DFT results

Within r2SCAN+U, Ca2CrWO6 (P-1) is found to have an E_hull of 42 meV/atom and a D_calc of 5.98 g/cm3. Within r2SCAN shifted to the HSE06 gap, rhombohedral SZO (SrZrO₃) (R-3c) is found to have a no(589 nm) of 2.03 and a refractive index for 589 nm light polarised parallel to the c-axis of 2.00. Within r2SCAN+rVV10, triclinic C₁₁H₁₈N₂Sn (P-1) is found to have an E_hull of 145 meV/atom, an atomization energy per atom of 4.44 eV atom⁻¹, a D_calc of 1.75 g/cm3 and a DFT+SOC formation energy of -0.067 eV atom⁻¹. Within a dielectric-dependent hybrid + SOC, the potassium tantalate/KₓNa₁₋ₓNbO₃ (x = 0.5) heterojunction grown on SrSnO₃(001) (remark: this method failed a lab check: barrier for electrons) is found to have a conduction band offset ΔEc (positive if lower in KTaO₃) of -0.572 eV. Within HSE06, monoclinic BiGa₂AlO₆ (bismuth gallium aluminum oxide) (C2/c) is found to have a calculated energy gap of 4.2 eV. Within PBEsol, tetragonal DyIrSi₃ (dysprosium iridium silicide) (I4mm) is found to have a net magnetic moment μ of 0.9 Bohr magnetons per atom. A lithium interstitial defect in rutile hafnia was studied in r2SCAN with HSE06 band edges (remark: further charges may be stable), where its photoluminescence linewidth at 300 K for recombination of a valence-band hole with the defect in charge state 0 equals 0.61 eV. Within r2SCAN, Na3Mg2P5O16 (P2/c) is found to have an electron effective mass along the b axis of 0.55 m_0, an electron mass 24° off the [101] direction of 0.57 m_0 and an electron mass 35° off the [10−1] direction of 0.58 m_0. monoclinic tungsten dioxide was studied in AM05, where its volume per atom equals 11 Å³/atom. In the lab, it shows a volume of 11.09 Å³/atom (diffraction). Within DD-r2SCANH, orthorhombic CH₃SiNO (Pnma) (under 2 GPa pressure) is found to have a calculated energy gap of 9.0 eV. orthorhombic ScZr₂N (scandium zirconium nitride) (Cmmm) was studied in PBEsol, where its calculated energy gap equals 0.0 eV. Within r2SCAN, tetragonal Ca₃Re₂O₇ (calcium rhenium oxide) (I4/mmm) is found to have a volume per atom of 12 Å³/atom. triclinic AlHTe (P1) was studied in r2SCAN+rVV10, where its E_hull equals 48 meV/atom, its atomization energy per atom equals 3.14 eV atom⁻¹, its D_calc equals 3.29 g/cm3 and its DFT+SOC formation energy equals -0.273 eV atom⁻¹. K3OsH7 (Fmm2) was studied in r2SCAN, where its calculated minimum direct band gap equals 3.19 eV and its calculated E_gap with SO coupling equals 3.04 eV. Substitutional calcium on the zirconium site complexed with substitutional scandium on the zirconium site in monoclinic zirconium dioxide (P2₁/c) was studied in HSE06 (remark: the host may rearrange around Ca_Zr–Sc_Zr(0)), where its net spin moment at charge 0 equals 1 μ_B. Within r2SCAN, Zr5Te4 (I4/m) is found to have a shear modulus G of 35 GPa and an elastic modulus of 90 GPa. Within r2SCAN, monoclinic intermetallic La₂YCo₂ (C2/c) is found to have a 3d orbital population per Co atom (occupied states) of 7.9 and an EF-referenced center of mass of the occupied Co 3d partial DOS of -1.77 eV. triclinic V₆Si₂AsSe₆ (P1) was studied in r2SCAN, where its calculated energy gap equals 0.0 eV. rhombohedral Li₃Y₃ZrSe₈ (lithium yttrium zirconium selenide) (R-3m) was studied in r2SCAN, where its Eg (r2SCAN, no SOC) equals 1.56 eV. Within r2SCAN, hexagonal intermetallic Fe₃Pb (P6₃/mmc) is found to have a D_calc of 10.15 g/cm3, an average distance from each atom to its closest neighbor of 2.550 angstrom, an a of 5.707 angstrom, a lattice parameter c of 4.349 angstrom and an avg. NN distance at the Pb site (12 neighbors) of 2.870 angstrom. Within r2SCAN, the (111) facet of L21 Ru₂TiGe (top layer half a plane of Ti, then Ru) is found to have an electron work function of 3.3 eV. CsNaHgF6 (P312) was studied in r2SCAN, where its ΔEf equals -2.0 eV atom⁻¹. Within r2SCAN, FeNi6Ag (P4/mmm) is found to have a volume per atom of 11 Å³/atom. rhombohedral K₅CuSbAs (R3m) was studied in ωB97X, where its calculated energy gap equals 5.2 eV.